Calculated properties

| Formula | Symmetry | Case | Method | Result | lab value |
|---|---|---|---|---|---|
| ScPd₄Ag₃ | I4/mmm | - | r²SCAN | lightness in the CIE L*a*b* color space 81; color coordinate a* 0.00; CIELAB b* 1; CIELAB chroma C* 1 | - |
| NaAg₂AsO₄ | I-42m | - | r²SCAN | modulus of the oxygen nuclear quadrupole coupling e²Qq/h 7.68 MHz; max. NQR freq. (O) 2.29 MHz | - |
| AgV2(PO4)(P2O7) | C2/c | - | r2SCAN+U shifted to the HSE06 gap | direct absorption onset at α = 1 μm⁻¹ 3.06 eV; calculated absorption onset energy minus bandgap 0.17 eV; direct absorption onset at α = 10 μm⁻¹ 5.19 eV; α at 589 nm (direct transitions only) 0.00 per μm; ideal solar cell efficiency for a 0.5 μm thick absorber with direct absorption only 3.9 % | - |
| TiMo3 | Immm | - | AM05 | calculated band gap Eg 0.00 eV | - |
| GaPbIO₆ | P312 | ε_biax = +0.5% in the (0001) plane | G0W0+BSE | EB of the lowest-lying direct exciton 0.526 eV; EX (lowest bright state) 4.232 eV; RI at 589 nm (incl. excitons) 2.019 | - |
| PtGaSi | F-43m | - | r²SCAN | interband contribution to ε2 at 0.5 eV 27; interband contribution to ε2 at 0.75 eV 16; interband contribution to ε2 at 1 eV 13; interband contribution to ε2 at 1.25 eV 12; interband contribution to ε2 at 1.5 eV 11; interband contribution to ε2 at 2 eV 8.0 | - |
| CuScSb2S5 | Cmc21 | Cu on Sc's site, in the growth that favours it most | r2SCAN+rVV10 with HSE06 band edges | formation energy (EF = Eg/2) 1.02 eV | - |
| Pd₃Cu | Imm2 | - | r²SCAN | interband contribution to ε2 at 0.5 eV 86; interband contribution to ε2 at 0.75 eV 52; interband contribution to ε2 at 1 eV 37; interband contribution to ε2 at 1.25 eV 29; interband contribution to ε2 at 1.5 eV 25; interband contribution to ε2 at 2 eV 20 | - |
| Cu₂ZnSnSeS₃ | P1 | copper-site vacancy (VCu), 1a position (0.21, 0.74, 0.47), optimal growth conditions for forming this defect | r2SCAN with HSE06 band edges | formation energy (EF = Eg/2) 0.49 eV | - |
| MgTa₂Ir₃Sb₃ | Cc | - | r²SCAN | zz component of the Mg electric-field-gradient tensor in its principal axis system -0.38 ×10²¹ V/m²; ηQ(Mg) 0.56; modulus of the magnesium nuclear quadrupole coupling e²Qq/h 1.82 MHz; max. NQR freq. (Mg) 0.517 MHz | - |
| Y₈ThN₆ | R-3 | - | r²SCAN | calculated density 6.03 g/cm³; energy relative to competing phases 77 meV atom⁻¹; cohesive energy Ec 6.00 eV atom⁻¹; density of states at the Fermi level 0.34 per eV per atom | - |
| (NH4)2PtCl6 | Fm-3m | - | r2SCAN+rVV10 | B0 23 GPa | - |
| NaTbP₄O₁₂ | P2₁/c | - | r²SCAN | average atomic basin volume of sodium from Bader analysis 8.9 Å3; average atomic basin volume of terbium from Bader analysis 13.6 Å3; average atomic basin volume of phosphorus from Bader analysis 2.8 Å3; average atomic basin volume of oxygen from Bader analysis 15.7 Å3 | - |
| Ti₄AuC₃ | P6₃/mmc | - | r²SCAN | 3d-projected electron count per Ti site in the occupied bands 2.8; occupied Ti 3d band center relative to the Fermi level -2.88 eV; 5d-projected electron count per Au site in the occupied bands 9.6; occupied Au 5d band center relative to the Fermi level -4.75 eV; 2p-projected electron count per C site in the occupied bands 3.4; occupied C 2p band center relative to the Fermi level -3.32 eV | - |
| Cs₂CuF₈ | C2/m | - | r²SCAN | valence band effective density of states Nv at 300 K 1.5e+21 cm^-3; energy offset ΔE to the next same-spin valence band 0.64 eV; energy separation between the spin-up and spin-down valence-band maxima 0.52 eV | - |
| Ta₂Mo | Cmcm | - | HSEsol+SOC | average volume per atom 16.7 Å^3/atom | - |
| rhodochrosite (manganous carbonate) | R-3c | - | HSE | c33 124 GPa; c44 40.2 GPa; c66 60.6 GPa | C33 133 GPa (Brillouin scattering), C44 44.5 GPa (Brillouin scattering), C66 66 GPa (Brillouin scattering) |
| BaIn₂Te₂Se₂ | Cccm | - | r2SCAN+rVV10 | bulk/shear modulus ratio 1.73; longitudinal speed of sound 3.01 km s⁻¹; speed of sound (transverse waves) 1.72 km s⁻¹; average sound velocity 1.91 km s⁻¹; Debye temperature 175 K; minimum lattice thermal conductivity κ_min 0.34 W/(m·K) | - |
| LiTaRuGe | F-43m | - | PET-OMat-S (machine-learned potential) | min. optical phonon freq. at Γ (imag. as negative) 170.5 1/cm | - |
| C₁₆H₁₅BrCl₃NO₂ | P-1 | - | r2SCAN+rVV10 | mean atoms-in-molecules (AIM) charge on C 0.15 e; mean atoms-in-molecules (AIM) charge on H 0.13 e; mean atoms-in-molecules (AIM) charge on O -1.18 e; mean atoms-in-molecules (AIM) charge on N -1.36 e; mean atoms-in-molecules (AIM) charge on Br -0.12 e; mean atoms-in-molecules (AIM) charge on Cl -0.19 e | - |
| C₁₆H₁₆O₂S | P-1 | - | r2SCAN+rVV10 | elastic tensor component C45 0.4 GPa; elastic tensor component C46 1.8 GPa; elastic tensor component C56 -2.2 GPa | - |
| ordered Ga₀.₅Al₀.₅P | R3m | magnesium-on-aluminum substitution (MgAl) | HSE | (−/0) thermodynamic transition level above the valence band edge 0.07 eV; (−/0) thermodynamic transition level below the conduction band edge 2.19 eV | - |
| Rb₂Sr₂Au₃Bi | R-3m | - | HSE06 with spin-orbit coupling | calculated band gap Eg 0.00 eV | - |
| TiRhAs | F-43m | - | r2SCAN shifted to the HSE06 gap | static refractive index n(0) 3.99; ε∞ 15.9; real refractive index (589 nm) 5.02; direct absorption onset at α = 1 μm⁻¹ 2.37 eV; calculated absorption onset energy minus bandgap 0.74 eV; direct absorption onset at α = 10 μm⁻¹ 2.43 eV | - |